{"formula": "La2NiIr4Ga3", "sg": "P-4m2", "xc": "r²SCAN", "volume [Å³ per atom]": 18.5}
{"formula": "Sc3Al2N5", "sg": "C2/m", "xc": "PET-MAD-S 1.6 (machine-learned potential)", "lowest optical phonon at the zone centre (negative if imaginary) [cm⁻¹]": 120.9}
{"formula": "Ba2CeTcO6", "sg": "Fm-3m", "xc": "r²SCAN", "magnetic moment [μB per atom]": 0.00}
{"formula": "LiInSnO4", "sg": "Imma", "xc": "r²SCAN", "quadrupole coupling size (In) [MHz]": 131, "highest NQR line (In) [MHz]": 20.3, "field gradient Vzz (Sn) [×10²¹ V/m²]": -6.46, "field gradient's asymmetry (Sn)": 0.97}
{"formula": "double perovskite Sr2SmSbO6", "case": "point defect N_O, site 4e at 0.27 0.69 0.04, in the growth that favours it most", "xc": "r²SCAN with HSE06 band edges", "formation energy with Fermi level in mid gap [eV]": 2.83}
{"formula": "Y5Cu3", "sg": "P-1", "xc": "r²SCAN", "magnetisation [T]": 0.027, "spin polarisation at Fermi level [%]": -12}
{"formula": "Y6IrSi2", "sg": "P-62m", "xc": "r²SCAN", "mean interband ε2 from 800 to 2500 nm": 33}
{"formula": "Co3Ni12Al", "sg": "P4/mmm", "xc": "r²SCAN", "states at the Fermi level per eV per atom of its element (Co 3d)": 1.09, "states at the Fermi level per eV per atom of its element (Ni 3d)": 0.76, "states at the Fermi level per eV per atom of its element (Al 3p)": 0.18}
{"formula": "C2N2", "sg": "Pbca", "case": "at 3 GPa", "xc": "HSE06+D3", "volume [Å³ per atom]": 13.8}
{"formula": "C40 VSi2", "sg": "P6222", "xc": "r²SCAN", "elastic constant (C11) [GPa]": 403, "elastic constant (C12) [GPa]": 57.3, "elastic constant (C13) [GPa]": 78.2, "elastic constant (C33) [GPa]": 466, "elastic constant (C44) [GPa]": 146, "lab value": "C11 = 357.8 GPa (experimental value quoted from Chu et al. 1996), C12 = 50.6 GPa (experimental value quoted from Chu et al. 1996), C13 = 68.1 GPa (experimental value quoted from Chu et al. 1996), C33 = 422.3 GPa (experimental value quoted from Chu et al. 1996), C44 = 135.7 GPa (experimental value quoted from Chu et al. 1996)"}
{"formula": "AuAsS", "sg": "Pca21", "case": "at 600 K", "xc": "r²SCAN+rVV10", "frequency below which heat is carried (50%) [cm-1]": 36, "frequency below which heat is carried (90%) [cm-1]": 82}
{"formula": "MgTa2O6", "sg": "Pbcn", "case": "point defect Co_Mg, in the growth that favours it most", "xc": "r²SCAN with HSE06 band edges", "remark": "further charges may be stable", "formation energy with Fermi level in mid gap [eV]": 0.10}
{"formula": "Zr6CN5", "sg": "C2/m", "xc": "r²SCAN", "mean Bader charge (Zr) [e]": 2.00, "mean Bader charge (C) [e]": -2.23, "mean Bader charge (N) [e]": -1.95}
{"formula": "K2TcCl6", "sg": "Fm-3m", "xc": "r²SCAN+rVV10", "magnetic moment [μB per atom]": 0.00}
{"formula": "(100)-oriented SrCo2N2 surface", "sg": "I4/mcm", "case": "12.0 Å film", "xc": "HISS", "remark": "doubtful: it includes the strain energy of another functional's geometry", "surface energy [J/m²]": 1.59}
{"formula": "tetragonal TlInSe2", "sg": "I4/mcm", "xc": "HSE06 + spin-orbit coupling", "undoped carriers of each sign (600 K) [per cm³]": 4.7e+15, "undoped carriers of each sign (900 K) [per cm³]": 1.6e+17}
{"formula": "CaSn5Cl12", "sg": "C2/m", "xc": "r²SCAN+rVV10", "field gradient Vzz (Ca) [×10²¹ V/m²]": 1.61, "field gradient's asymmetry (Ca)": 0.01, "quadrupole coupling size (Ca) [MHz]": 1.59, "highest NQR line (Ca) [MHz]": 0.341}
{"formula": "RuFe2AlC", "sg": "P4/mmm", "case": "spins up-up-down", "xc": "GGA-PBEsol", "magnetic moment [μB per atom]": 0.09}
{"formula": "Sc7Ga2Te2", "sg": "Imm2", "xc": "GGA-PBEsol", "magnetic moment [μB per atom]": 0.00}
{"formula": "Mn2Fe", "sg": "I4/mmm", "xc": "r²SCAN", "nearest neighbours (Mn–Mn) [Å]": 2.55, "nearest neighbours (Mn–Fe) [Å]": 2.57}
{"formula": "(101)-oriented Mg2CdZnS4 surface", "sg": "I-42m", "case": "half a layer of S termination above Mg, from the bulk band edges", "xc": "r²SCAN", "surface ionization energy [eV]": 6.70}
{"formula": "Si3N4", "case": "C migration by the interstitial mechanism, β-phase, charge -2", "xc": "r²SCAN", "remark": "this method missed its lab check", "migration barrier (along [0 0 1]) [eV]": 1.68}
{"formula": "CO2", "sg": "P42/mnm", "xc": "r²SCAN+rVV10", "elastic constant (C11) [GPa]": 12.4, "elastic constant (C12) [GPa]": 8.9, "elastic constant (C13) [GPa]": 9.6, "elastic constant (C33) [GPa]": 17.9, "elastic constant (C44) [GPa]": 9.8, "elastic constant (C66) [GPa]": 10.5}
{"formula": "M'-type ErTaO4", "xc": "r²SCAN", "mean phonon frequency (Er) [cm-1]": 137, "mean phonon frequency (Ta) [cm-1]": 188, "mean phonon frequency (O) [cm-1]": 465}
{"formula": "P42/mnm IrO2(101) on Pnma NiGe(011)", "xc": "r²SCAN+rVV10", "work of separation [J/m²]": 1.82, "shortest distance across [Å]": 1.80, "contact potential [eV]": 0.58}
{"formula": "Ba2Ca2BiPO", "sg": "I4mm", "case": "holes", "xc": "r²SCAN + spin-orbit coupling", "remark": "The undoped crystal's own electrons and holes change the coefficient by 10 μV/K or more up to 10¹⁸ per cm³ at 300 K, up to 10¹⁹ at 600 K and up to 10¹⁹ at 900 K, and the second set's often at heavier doping and lower temperature too. Those values hang on the gap, and on giving electrons and holes the same relaxation time. r2SCAN usually makes a gap too narrow. HSE06 gives these bands a gap of 0.37 eV", "Seebeck coefficient at 900 K (doping 1e+18 per cm³) [μV/K]": 5, "Seebeck coefficient at 900 K (doping 1e+19 per cm³) [μV/K]": 99, "Seebeck coefficient at 900 K (doping 1e+20 per cm³) [μV/K]": 142}
{"formula": "Cu3(PO4)2", "sg": "R3", "xc": "r²SCAN+U", "volume [Å³ per atom]": 11.9, "lab value": "Cu3(PO4)2 (P-1): volume = 10.82 Å³/atom (diffraction)"}
{"formula": "Ti2Ni2Cu2InAl", "sg": "P-4m2", "xc": "r²SCAN+rVV10", "volume [Å³ per atom]": 13.5}
{"formula": "ordered Sc0.125Al0.875N", "sg": "Cm", "case": "point defect N_Al, site 2a at 0.51 0 0.01", "xc": "r²SCAN with HSE06 band edges", "transition level above valence band (+2/0) [eV]": 1.40, "transition level below conduction band (+2/0) [eV]": 3.95, "transition level above valence band (0/-1) [eV]": 2.75, "transition level below conduction band (0/-1) [eV]": 2.60, "transition level above valence band (-3/-4) [eV]": 5.06, "transition level below conduction band (-3/-4) [eV]": 0.29}
{"formula": "ScAg8Zn4", "sg": "I4/mmm", "xc": "r²SCAN", "states at the Fermi level [per eV per atom]": 0.40}
{"formula": "CdGa2SnSb4", "sg": "I-4", "xc": "Meep, on r²SCAN+rVV10", "wire-grid extinction ratio at 365 nm [dB]": 48.3, "wire-grid transmittance at 365 nm [%]": 60}
{"formula": "cubic Y2O3", "sg": "Ia-3", "case": "(Ca_Y–H_i) defect complex", "xc": "HSE06", "net spin moment (charge +1) [μB]": 1, "net spin moment (charge 0) [μB]": 0, "net spin moment (charge -2) [μB]": 0}